First-principles data

We ran DFT-r2SCAN on SrPt2Zn2 (space group P4/nmm) and found that its average net Bader charge per Sr atom is 1.44 e, its average net Bader charge per Pt atom is -1.08 e and its average net Bader charge per Zn atom is 0.36 e.
When Al(110)/BaH₂(001), coincidence cell 3 is calculated with r2SCAN+rVV10 with HSE06 band edges (remark: this method failed a lab check: a barrier's change between two metals on one substrate), the n-type SBH is 0.861 eV and the p-type SBH is 3.02 eV.
When W2O2(PO4)(P2O7) (space group P21/c) is calculated with r2SCAN+U, the heat of formation is -2.30 eV atom⁻¹.
When La₄SiAsSe₂ (space group P2/m) is calculated with r2SCAN+rVV10, the electric field gradient Vzz at Si is 0.31 ×10²¹ V/m², the EFG asymmetry (Si) is 0.23, the electric field gradient Vzz at As is 1.49 ×10²¹ V/m², the EFG asymmetry (As) is 0.48, the absolute value of the nuclear quadrupole coupling constant of arsenic is 11.2 MHz and the frequency of the uppermost As NQR line is 5.83 MHz.
We ran DFT-r2SCAN on Hf₆RbCsO₁₃ (space group Cm) and found that its bulk modulus B0 is 119 GPa.
When a small hole polaron in Ba₃P₂Se₈ (space group P2₁/c) is calculated with r2SCAN+rVV10 (remark: no self-trapped carrier was found), the E_trap is 0.00 eV.
We ran DFT-r2SCAN on PtAsS (space group Pca2₁) and found that its color coordinate L* is 69, its CIELAB a* is -5, its CIE b* is -5 and its C*ab is 7.
We ran DFT-HSE06 on CrVP₂O₈F₂ (space group P1̄) and found that its size of the largest magnetic moment inside any chromium atomic sphere is 2.44 Bohr magnetons.
We ran HSE03 on L12 TiAl3 (space group Pm-3m) (+1% biaxial strain in the (001) plane) and found that its frequency of the lowest Γ-point optical mode (negative values denote imaginary frequencies) is 255.3 cm^-1.
We ran DFT-r2SCAN on Al₂RhMg₃Y₃ (space group P6̄2m) and found that its unscreened Drude plasma frequency ħω_p is 3.33 eV, its smallest principal value of unscreened ħω_p is 3.06 eV, its lowest-energy plasmon is 12.90 eV, its localized surface plasmon resonance quality factor −ε1/ε2 at 633 nm is 0.33, its fraction of incident sunlight absorbed by an opaque specimen is 40 % and its luminous transmittance of a 10 nm thick film is 30 %.
We ran DFT-r2SCAN on W₃Lu₂O₁₂ (space group C2/c) and found that its K/μ is 2.09, its longitudinal wave speed cL is 4.16 km/s, its S-wave velocity VS is 2.25 km/s, its Debye sound velocity vD is 2.51 km/s, its Debye temp. is 318 K and its lower limit of lattice thermal conductivity is 0.87 W m-1 K-1.
We ran DFT-r2SCAN on NiIr (space group P4/mmm) and found that its color coordinate L* is 90, its CIELAB a* is 1, its CIE b* is 3 and its C*ab is 3.
We ran DFT-r2SCAN on NaRb₅F₆ (space group C2/m) and found that its electric field gradient Vzz at Na is -0.122 ×10²¹ V/m², its EFG asymmetry (Na) is 0.38, its absolute value of the nuclear quadrupole coupling constant of sodium is 0.307 MHz and its frequency of the uppermost Na NQR line is 0.157 MHz.
We ran DFT-HSE06 on NiP4O11 (space group P-1) and found that its ε_inf is 2.56, its refractive index (RI) is 1.60, its birefringence is 0.016, its sub-gap reflectivity R is 0.053 and its αel is 16.0 Å³ per formula unit.
When stannite Cu2ZnSiS4 (space group I-42m) is calculated with DFT-r2SCAN, the electric field gradient Vzz at Cu is -1.84 ×10²¹ V/m², the EFG asymmetry (Cu) is 0.00, the absolute value of the nuclear quadrupole coupling constant of copper is 9.79 MHz, the frequency of the uppermost Cu NQR line is 4.89 MHz, the electric field gradient Vzz at Zn is 3.33 ×10²¹ V/m² and the EFG asymmetry (Zn) is 0.00.
When Ni₂NdSb₂ (1 0 5) (space group I4/mmm) (NM calculation) is calculated with DFT-r2SCAN, the γ_surf is 0.63 J m⁻².
When a v_O center in a-La₂O₃ is calculated with DFT-HSE06 (remark: this method missed its lab check; a learned potential made the glass; only 5 of 11 sites gave a value), the standard deviation over sites of the vertical charge transition level above the VBM, charge +2 to +1 is 0.32 eV and the standard deviation over sites of the vertical charge transition level above the VBM, charge -2 to -1 is 0.13 eV.
We ran r2SCANh on calcite-type GaBO3 (space group R-3c) and found that its heat of formation is -2.37 eV atom⁻¹.
When Tl3Ga3SeS2Te3 (space group P1) is calculated with rVV10, the crystallographic density Dx is 6.183 g/cc, the average nearest-neighbour interatomic distance is 2.541 angstrom, the lattice parameter a is 6.681 angstrom, the cell length b is 6.835 angstrom, the lattice parameter c is 8.605 angstrom and the average nearest-neighbor distance at the 4-coordinate Tl site is 2.975 angstrom.
When Ba2YWO6 (space group P42/m) is calculated with r2SCAN+U, the ab-plane hole mass is 6.4 mₑ and the mh* (∥ c) is 1.9 mₑ.
When Be₃Fe (space group P4/mmm) is calculated with rev-vdW-DF2 (remark: not the ground state), the DOS within ~0.4 eV of EF is 0.539 states/eV per atom and the maximum local spin moment is 0.995 Bohr magnetons.
In the lab, Ba2MgMoO6 (Fm-3m) shows a band gap of 2.7 eV (powder, diffuse reflectance). We ran r2SCANh on Ba2MgMoO6 (space group Fm-3m) and found that its calculated bandgap energy is 3.31 eV.
When V₃Mn₂Te₈ (space group C2/m) is calculated with r2SCAN+rVV10, the average QTAIM atomic volume of Mn is 12.9 Å^3, the average QTAIM atomic volume of V is 12.0 Å^3 and the average QTAIM atomic volume of Te is 34.4 Å^3.
When ordered Sc₀.₂₅Al₀.₇₅N (space group Cm) is calculated with DFT-r2SCAN, the bulk modulus B0 is 187 GPa.
When Ta₂CuO₆ (space group P4̄2₁m) is calculated with WC (remark: doubtful: it includes the strain energy of another functional's geometry), the heat of formation is -2.47 eV atom⁻¹.
When a (11-20) film of AgInSe2 (about 9 Å thick (on the ordered crystal's own axes)) is calculated with BEEF-vdW, the EA is 4.97 eV.
When PdCoFe₂N (space group P4/mmm) is calculated with DFT-r2SCAN, the Im ε_inter at ħω = 3 eV is 15 and the Im ε_inter at ħω = 5 eV is 9.0.
When Ca5Sm2Rh (space group R-3m) (wavelength: 633, thickness: 10) is calculated with DFT-PBEsol, the minimum plasma energy over polarizations is 2.75 eV, the plasma frequency anisotropy ωp,mid/ωp,max along the principal axes is 0.92, the reflectance R at λ = 633 nm is 58 %, the localized surface plasmon resonance quality factor −ε1/ε2 at 633 nm is 0.67, the CIELAB lightness is 78 and the a* (CIE 1976 L*a*b*) is 2.
We ran DFT-PBEsol on GaAlIn₂P₃As (space group Cm) ((010) biaxial strain, ε = +1%) and found that its strain energy is 2.082 meV per atom and its average in-plane stress (σxx + σyy)/2 (tensile > 0) is 1.420 GPa.
We ran rSCAN on Ba4SrO5 (space group I4/m) and found that its calculated Eg (direct) is 2.499 eV.
We ran DFT-r2SCAN on GaNaTe₂ (space group Pmc2₁) and found that its ε_inf is 5.81, its min. optical phonon freq. (Γ point) is 15 cm^-1, its highest zone-centre vibrational frequency including the LO shift is 243 cm^-1 and its mean polar phonon frequency is 158 cm^-1.
When RuSbP (space group Pmn2₁) is calculated with DFT-r2SCAN, the bulk modulus B0 is 154 GPa.